Computed values

Within r2SCAN meta-GGA, tetragonal B2 Fe4 P1 W1 (I4/mcm, no. 140) is found to have a volume of 11 Å³/atom.
Within r2SCAN+rVV10, orthorhombic Ge5 O1 Se4 (Pnma, no. 62) is found to have a volume of 22 Å³/atom.
tetragonal Co3 Ir2 Si5 (P4/mmm, no. 123) was studied in DFT (PBEsol), where its volume equals 11 Å³/atom.
Ta3MoTc3 (Cmmm) was studied in r2SCAN meta-GGA, where its volume equals 16 Å³/atom.
Within r2SCAN meta-GGA, monoclinic As2 Ba4 Se1 (Cc, no. 9) is found to have a volume of 35 Å³/atom.
Within r2SCAN meta-GGA, orthorhombic Mn1 Se3 Th1 (Cmcm, no. 63) is found to have a volume of 24 Å³/atom. As measured, Mn1 Se3 Th1 (Cmcm) has a volume of 23.95 Å³/atom (diffraction).
Within r2SCAN+U+rVV10, triclinic Br6 K1 Mn1 Tl2 (P1̄, no. 2) is found to have a volume of 33 Å³/atom.
trigonal Ir2 Ni1 (P3̄m1, no. 164) (under uniaxial strain of -1% in the [112̄0] direction) was studied in r2SCAN+rVV10, where its volume equals 13 Å³/atom.
Within r2SCAN meta-GGA, orthorhombic Hf1 Sc3 Si8 (Pmm2, no. 25) is found to have a volume of 17 Å³/atom.
Within r2SCAN meta-GGA, orthorhombic Hf2 Pb3 Zr1 (Cmmm, no. 65) is found to have a volume of 24 Å³/atom.
rhombohedral Be4 Se5 Zn1 (R3m, no. 160) was studied in PET-OMat-S (machine-learned potential), where its volume equals 19 Å³/atom.
CaSc5Ga6 (C2/m) was studied in r2SCAN meta-GGA, where its volume equals 19 Å³/atom.
rhombohedral Nb1 S2 (R3̄m, no. 166) was studied in r2SCAN+rVV10, where its volume equals 20 Å³/atom.
monoclinic Br2 Cl2 I2 Rb2 Te1 (C2/m, no. 12) (under uniaxial strain of -4.5% in the [010] direction) was studied in DFT (PBEsol), where its volume equals 36 Å³/atom.
orthorhombic Ba1 Br4 H2 (Fdd2, no. 43) was studied in r2SCAN+rVV10, where its volume equals 27 Å³/atom.